{"formula": "Al5C3N (P63mc, Z = 2, diffraction)", "source": "lab-measured", "unit cell volume": "202 Å³, or 11.22 Å³ per atom"}